Formula & Symmetry & Case & Method & Remark & Result & expt. \\
\hline
TaNiSi & F-43m & on the lattice of HfNiSi & WC & - & density of states within about 0.2 eV of the Fermi level 0.784 states/eV per atom; mean Fermi velocity 3.645 10⁵ m/s; largest spin moment on one atom 0.000 μB & - \\
delafossite CuRhO2 & - & - & SCAN & - & calculated smallest direct gap 1.716 eV & - \\
RbTi2F9 & C2/c & - & r2SCAN meta-GGA & - & magnetic moment 0.0 μB/atom & - \\
wurtzite BP & P63mc & at 4 GPa & PBE+D3(BJ) & - & hole mass (harmonic mean over directions) 0.368 m_e & - \\
I-Cu2WS4 & I-42m & 2D sheet, 4 layers & rev-vdW-DF2 & - & cleavage energy 0.3 J/m2 & - \\
Rb2AgTaTe4 & Fddd & - & r2SCAN+rVV10 & - & magnetic moment 0.0 μB/atom & - \\
MgGa2 & P-62m & - & PBEsol with the coupling to phonons & - & Sommerfeld coefficient γ 3.50 mJ/(mol K²) & - \\
anhydrite II (CaSO4) & - & - & DFT (PBEsol) & - & volume 13 Å³/atom & volume 12.73 Å³/atom (diffraction) \\
S3O8 & Cm & - & an optimally tuned hybrid (PBE-based) & - & calculated excess of the least direct gap over the band gap, by the optimally tuned hybrid 0.03 eV; tuned share of exact exchange at short range 37.1 %; spread of the Wannier function that it's tuned on 0.99 Å² & - \\
3R-WS2 & R3m & - & r2SCAN+D3(BJ) & - & hole mass (harmonic mean over directions) 0.640 m_e & WS2 (single layer, P63/mmc): hole mass 0.4 m_e (monolayer, film, 110 K, ARPES) \\
Ti2Mg & P63/mmc & on the lattice of Ti2Ga & DFT-LDA & doubtful & magnetic moment 0.0 μB/atom & - \\
MnBrCl & Pmn21 & - & r2SCAN+U+rVV10 & - & density 3.92 g/cm³; energy above competing phases 31 meV/atom & - \\